Calculated properties

According to r²SCAN shifted to the HSE06 gap, TlAgHfS3 [P21/m] has a computed onset above band gap of 0.37 eV, an onset of direct absorption at 10 per μm of 3.07 eV, a direct absorption at 589 nm of 0.045 per μm and an efficiency of an ideal solar cell 0.5 μm thick by direct absorption of 13.4 %.
At the DFT (r2SCAN) level, Mg2CuLaS4 [#63] shows a computed least direct gap of 1.83 eV.
At the r²SCAN+rVV10 level, MgAg2SiSe4 [#121] shows a mean on site force constant (Ag) of 54 N/m, a mean on site force constant (Mg) of 84 N/m, a mean on site force constant (Si) of 229 N/m and a mean on site force constant (Se) of 134 N/m.
According to r²SCAN+rVV10 shifted to the HSE06 gap, CaSr2Se3 [#164] has an onset of direct absorption at 1 per μm of 3.77 eV, a computed onset above band gap of 0.77 eV, an onset of direct absorption at 10 per μm of 3.88 eV, a direct absorption at 589 nm of 0.00 per μm and an efficiency of an ideal solar cell 0.5 μm thick by direct absorption of 0.3 %.
At the DFT (r2SCAN) level, Ga6Pd7Hf4 [#229] shows a field gradient Vzz (Hf) of 35.5 ×10²¹ V/m², a field gradient's asymmetry (Hf) of 0.00, a quadrupole coupling size (Hf) of 2896 MHz, a highest NQR line (Hf) of 621 MHz, a field gradient Vzz (Ga) of 1.96 ×10²¹ V/m² and a field gradient's asymmetry (Ga) of 0.00.
According to EAM (force field), AlCu8 [#139] has a lowest optical phonon at the zone centre (negative if imaginary) of 108.2 cm⁻¹.
According to r²SCAN+rVV10, non-crystalline Si62N38 (2.821 g/cm3) (remark: a learned potential made the glass) has a pressure of 1.7 GPa.
At the DFT (r2SCAN) level, TiNi9Zn2 [P4/mmm] shows an interband ε2 (0.5 eV) of 64, an interband ε2 (0.75 eV) of 57, an interband ε2 (1 eV) of 50, an interband ε2 (1.25 eV) of 48, an interband ε2 (1.5 eV) of 59 and an interband ε2 (2 eV) of 25.
According to hybrid DFT (HSE06), Al4CuIr [#124] has a lowest optical phonon at the zone centre (negative if imaginary) of 63.16 cm⁻¹.
According to r²SCAN+rVV10 shifted to the HSE06 gap, ZnYCsBr6 [#149] has an onset of direct absorption at 1 per μm of 4.75 eV, a computed onset above band gap of 0.06 eV, an onset of direct absorption at 10 per μm of 5.09 eV, a direct absorption at 589 nm of 0.00 per μm and an efficiency of an ideal solar cell 0.5 μm thick by direct absorption of 0.0 %.
According to DFT-PBEsol, rhombohedral Bi [R-3m] (+1.6% biaxial strain in the (11-20) plane) has a volume of 35.1 Å³/atom. Measurements on unstrained Bi (R-3m) find a volume of 35.39 Å³/atom (diffraction).
At the hybrid DFT (HSE06) level, Ta2PtAl3 [R-3m] (remark: doubtful: it includes the strain energy of another functional's geometry) shows an energy of formation of -0.72 eV/atom.